When gamma-ZnCl2 is calculated with r²SCAN+D4, the calculated band gap is 4.49 eV. Experimentally, BaO (Fm-3m) has a band gap of 3.98 eV (NaCl structure, 2 K, direct, at X). When NaCl-type BaO is calculated with GW (G0W0@r²SCAN), the calculated band gap is 3.84 eV. We ran LDA on SbBO3 (Pna2_1, no. 33) and found that its calculated band gap is 3.59 eV. When Pb3IBrF4 (I4mm, no. 107) is calculated with HSE06, the calculated band gap is 3.45 eV. When InAuPdSn (P3m1, no. 156) is calculated with PBE, the calculated band gap is 0.00 eV. We ran GW (G0W0@PBE) on ScInN2 (P3m1, no. 156) (+2.4% biaxial strain in the (0001) plane) and found that its calculated band gap is 1.84 eV. When CuCN (P6_3mc, no. 186) is calculated with HSE06, the calculated band gap is 2.50 eV. We ran r²SCAN+rVV10 on Sr2Cd2I (P6_3/mmc, no. 194) and found that its calculated band gap is 0.00 eV. When HfO2 (phase not stated) is measured, the band gap is 5.6 eV. When HfO2 (Pca2_1, no. 29) is calculated with r2SCAN, the calculated band gap is 4.94 eV. We ran HSE06 on InCrO4Cl (C2/m, no. 12) and found that its calculated band gap is 3.53 eV. We ran HSE06 on RbAu2PS4 (I222) and found that its calculated band gap is 2.34 eV. When BiBr (C2/m) is measured, the band gap is 0.26 eV (4.2 K, scanning tunnelling spectroscopy away from step edges). When alpha-BiBr (C2/m, no. 12) is calculated with HSE06, the calculated band gap is 1.07 eV.